First-principles data

Tl2Ga2Te3 (space group C2/m) | r2SCAN+rVV10 | formation energy from the elements -0.37 eV/atom
Gd6MgSi2S14 (space group P3) | r²SCAN | formation energy from the elements -1.92 eV/atom
ordered ZrS0.5Se1.5 (space group Pmn21), free-standing 2D crystal, 1 monolayer | r2SCAN+D3(BJ) | formation energy from the elements -1.57 eV/atom
Rb4AcU3Te8 (space group R-3m) | r2SCAN+rVV10 | formation energy from the elements -1.37 eV/atom
Rb2CeTbSe4 (space group P2/m) | r2SCAN+rVV10 | formation energy from the elements -2.02 eV/atom
Cs8SI3Cl3 (space group R-3m) | r2SCAN+rVV10 | formation energy from the elements -1.84 eV/atom
ZrPd (space group Cmcm) | r²SCAN | formation energy from the elements -0.68 eV/atom [expt.: ZrPd (Cm): formation enthalpy = -122.6 kJ/mol, or -0.6353 eV/atom (high-temperature mixing calorimetry at 1400 K)]
NaMg2V3O10 (space group P-1) | r²SCAN | formation energy from the elements -2.70 eV/atom
ZrZnAg2 (space group I-4m2) | WC (remark: doubtful: it includes the strain energy of another functional's geometry) | formation energy from the elements -0.13 eV/atom
CsPuAu2Sb2 (space group P-3m1) | r2SCAN+rVV10 | formation energy from the elements -0.68 eV/atom
Ba2CaPuO6 (space group C2/m) | r²SCAN | formation energy from the elements -3.12 eV/atom [expt.: Ba2CaPuO6 (phase not stated): formation enthalpy = -3067.5 kJ/mol, or -3.1793 eV/atom (single crystal, 298.15 K)]
Cu2CdGeSeSTe2 (space group Cm) | r²SCAN | formation energy from the elements -0.32 eV/atom
K2LiMgCl5 (space group Cmc21) | r2SCAN+rVV10 | formation energy from the elements -2.24 eV/atom
Y3Ag4AsS8 (space group R-3m) | r²SCAN | formation energy from the elements -1.15 eV/atom
AgSn2Se4 (space group I-4) | r2SCAN+rVV10 | formation energy from the elements -0.29 eV/atom
SrLi2PtPb (space group I4mm) | r2SCAN+SOC | formation energy from the elements -0.51 eV/atom